Calculated properties

1. Na$_{2}$AcPuTe$_{4}$ (P2/m, no. 10): r2SCAN+rVV10 magnetization 0.21 T
2. MoPt$_{2}$ (Immm, no. 71), -2% biaxial strain parallel to (010): DFT-r2SCAN volume 15 Å3/atom; vs experiment: unstrained MoPt2 (Immm): volume = 14.77 Å³/atom (diffraction)
3. ScFeGa$_{5}$ (P4/mmm, no. 123), (112) facet: DFT-r2SCAN surface energy 1.2 J/m^2
4. zinc-blende AlAs (F-43m): PBEsol, with HSE06's band energies hole transport lifetime τ$_{tr}$ 67 fs, μ$_{h}$ (best axis, full matrix elements) 210 cm² V⁻¹ s⁻¹, absolute value of the Seebeck coefficient S at p = 10¹⁸ cm⁻³ (p-type, same model) 420 μV/K, hole density-of-states effective mass (HSE06 bands) 0.91 m_0, electron mobility weighted by the density-of-states effective mass to the power 3/2 320 cm² V⁻¹ s⁻¹, weighted hole mobility μ(m*$_{DOS}$/m$_{e}$)^(3/2) 180 cm² V⁻¹ s⁻¹
5. a-Sb$_{43}$Se$_{28}$Si$_{19}$Te$_{10}$: r2SCAN+rVV10 (remark: a learned potential made the glass; this method failed its lab check; its conductivities tend to be low) diffuson thermal conductivity (Allen-Feldman) at 300 K 0.135 W/(m K), thermal diffusivity at 300 K 0.108 mm²/s
6. a-B$_{0.57}$Ge$_{0.43}$O$_{1.715}$: r2SCAN with HSE06's shift (remark: a learned potential made the glass) calculated E$_{Tauc}$ 5.738 eV, n(633 nm) 1.549
7. Ru$_{2}$FeSi (P4/mmm, no. 123): DFT-r2SCAN max. atomic-sphere spin moment m$_{s}$ 3.14 μ_B; vs experiment: Ru2FeSi (Heusler, L21/B2, Fm-3m): ordered moment = 3.7 μB (for Fe, 4.2 K)
8. Sr$_{2}$Ir$_{3}$AuSb$_{4}$ (P-4m2, no. 115): DFT-r2SCAN ε′(633 nm) -3.8, optical dielectric constant (imaginary part, 633 nm) 9.9
9. c-silicon, (100) facet: DFT-r2SCAN surface IP 5.1 eV; vs experiment: surface ionisation energy = 5.3 eV (diamond, single crystal, (100) face, clean 2x1 reconstructed surface)
10. AlGa3S6 (P1): PBEsol+D3(BJ) volume 20 Å3/atom
11. silver indium sulfide (R-3m, no. 166): r2SCAN shifted to the HSE06 gap calculated energy difference ΔE (absorption onset minus band gap) 0.05 eV, photon energy hν at the 10 per micron onset of direct absorption 3.26 eV, direct optical absorption coefficient α at λ = 589 nm 1.8 per μm, maximum theoretical PV efficiency for a 0.5-micrometer-thick absorber (direct absorption only) 24.8 %
12. Y$_{3}$Mg$_{3}$PdZn$_{2}$ (P-62m, no. 189): DFT-r2SCAN volume 22 Å3/atom
13. yttrium carbodiimide (C2/m, no. 12), interstitial Li ($\mathrm{Li_{i}}$), host decomposition products as atomic reservoirs: r2SCAN with HSE06 band edges ΔH$_{f}$ (E$_{F}$ = E$_{VBM}$ + E$_{g}$/2) 0.01 eV
14. germanium diselenide (I-42d, no. 122), ε$_{biax}$ = -1.5% in the (110) plane, all other strains zero: PBEsol+D3(BJ) calculated energy band gap 1.6 eV; vs experiment: unstrained GeSe2 (amorphous): optical gap = 2.1 eV (298 K)
15. AgGaSeS (I2$_{1}$2$_{1}$2$_{1}$, no. 24): DFT-r2SCAN elastic constant C$_{44}$ 24.6 GPa, elastic constant C$_{55}$ 11.5 GPa, elastic constant C$_{66}$ 29.4 GPa
16. Ba$_{3}$Y$_{3}$ScSe$_{8}$ (R-3m, no. 166): r2SCAN+rVV10 Fermi-level DOS projected onto Ba 5d orbitals (per eV per Ba atom) 0.47, Fermi-level DOS projected onto Y 4d orbitals (per eV per Y atom) 0.62, Fermi-level DOS projected onto Sc 3d orbitals (per eV per Sc atom) 0.65, Fermi-level DOS projected onto Se 4p orbitals (per eV per Se atom) 0.042
17. cubic antiperovskite Na$_{3}$OCl, Na-site Ce ($\mathrm{Ce_{Na}}$): r2SCAN with HSE06 band edges (remark: further charges may be stable) (3+/2+) charge transition level above the VBM 0.87 eV, (3+/2+) charge transition level below the CBM 2.71 eV, (2+/+) charge transition level above the VBM 3.40 eV, (2+/+) charge transition level below the CBM 0.18 eV
18. Hf$_{3}$Mn$_{2}$In$_{3}$ (P-62m, no. 189): DFT-r2SCAN average Bader volume per Hf atom 16.6 Å³, average Bader volume per Mn atom 18.1 Å³, average Bader volume per In atom 24.0 Å³
19. Nb5Cu4Si4 (I4/m), neutral Cu vacancy, Cu-rich: DFT-r2SCAN formation energy before relaxation 1.47 eV, change in total magnetization 0.0 μ_B
20. Bi$_{6}$TiV$_{2}$O$_{16}$ (C2, no. 5): DFT-r2SCAN (remark: signs depend on the cell's orientation) second-harmonic generation coefficient d22 -4.00 pm/V, second-harmonic generation coefficient d16 -1.88 pm/V, second-harmonic generation coefficient d23 -0.68 pm/V, second-harmonic generation coefficient d14 0.16 pm/V
21. Ti6CrSb2 (Amm2): MACE-MPA-0 (machine-learned potential) (remark: doubtful: it relaxed to a cell whose proportions differ from the given one's by over 8%) wavenumber of the lowest-lying optical phonon at the Brillouin zone centre (negative if imaginary) 96.39 cm^-1
22. YPd3 on ZnS(110): r2SCAN with HSE06 band edges (remark: this method failed its lab check) electron barrier height 1.56 eV, hole barrier height 1.80 eV
23. Cd$_{4}$ZnS$_{5}$ (I-4m2, no. 119): DFT (LDA) effective mass of electrons 0.12 m_0
24. Sr$_{2}$IrN (P4/mmm, no. 123): r2SCAN+rVV10 number of interstitial electrons per formula unit 0.13
25. Ba$_{4}$LuRe$_{2}$O$_{12}$ (R-3m, no. 166): DFT-r2SCAN magnetization M 0.1 μ_B/atom
26. CaRhAlSi$_{2}$ (I-4m2, no. 119): DFT-r2SCAN B$_{0}$ 114 GPa
27. LaAg$_{5}$S$_{4}$ (C2/m, no. 12): r2SCAN shifted to the HSE06 gap calculated energy difference ΔE (absorption onset minus band gap) 0.07 eV, photon energy hν at the 10 per micron onset of direct absorption 2.61 eV, direct optical absorption coefficient α at λ = 589 nm 7.0 per μm, maximum theoretical PV efficiency for a 0.5-micrometer-thick absorber (direct absorption only) 29.9 %
28. C$_{17}$H$_{12}$O$_{3}$S (P2$_{1}$, no. 4): r2SCAN+rVV10 m*$_{DOS}$ (electrons) 8.4 m_0, effective conduction band density of states (300 K) 6.1e+20 per cm³, ΔE to next CB 0.00 eV, hole mass 17 m_0, density-of-states mass m$_{d}$* for holes 10 m_0, N$_{V}$ (300 K) 8.1e+20 per cm³
29. Ca$_{2}$Pt$_{2}$Ga (C2/c, no. 15): DFT-r2SCAN average Bader charge of Ca 1.39 e, average Bader charge of Pt -1.41 e, average Bader charge of Ga 0.04 e
30. MgCuZn (P-4m2, no. 115): DFT-r2SCAN resistivity–mean free path product along the worst axis 15.1 ×10⁻¹⁶ Ω m²
31. ZrPt6Al (P4/mmm): DFT-r2SCAN volume 16 Å3/atom
32. a-Si$_{0.63}$Ca$_{0.25}$B$_{0.12}$O$_{1.69}$: r2SCAN with HSE06's shift (remark: a learned potential made the glass) calculated E$_{Tauc}$ 6.744 eV, n(633 nm) 1.546